Calculated properties

HSE gives Zn<sub>2</sub>CdHgS<sub>3</sub>Se [Amm2] (+0.75% (100) biaxial strain) a calculated E<sub>g</sub>^dir of 1.493 eV, an E(ε) − E(0) of 0.920 meV per atom and a half-trace of the in-plane stress tensor (compression negative) of 0.833 GPa.

HSE predicts that KZnAs [P6<sub>3</sub>/mmc] has a calculated E<sub>g</sub>^dir of 1.093 eV and a hole effective mass m<sub>h</sub>* harmonically averaged over directions of 0.155 mₑ.

GW (G₀W₀@r2SCAN) predicts that LiScAuAl [F-43m] (in the LiScAuGa lattice) has a calculated E<sub>g</sub>^dir of 1.519 eV.

HSE06+D3(BJ) predicts that a sheet of Pt2PdSe6 [P-31m] (1 layer) has a calculated E<sub>g</sub>^dir of 1.770 eV.

r2SCAN+D4 gives Al<sub>4</sub>Se<sub>3</sub>S<sub>3</sub> [Cm] a calculated E<sub>g</sub>^dir of 2.004 eV.

HSE gives the KO(110) surface [Cmce] (t<sub>film</sub> = 7.2 Å) a calculated E<sub>g</sub>^dir of 2.415 eV.

r2SCAN0 gives PbCN<sub>2</sub> [P6<sub>3</sub>/mmc] a calculated E<sub>g</sub>^dir of 3.810 eV.

HSE predicts that BN [F-43m] (-1% uniaxial strain along [111]) has a calculated E<sub>g</sub>^dir of 10.43 eV. Experimentally, BN (hexagonal layered, P63/mmc) has a smallest direct gap of 6.36 eV (film, 300 K, photocurrent excitation spectroscopy).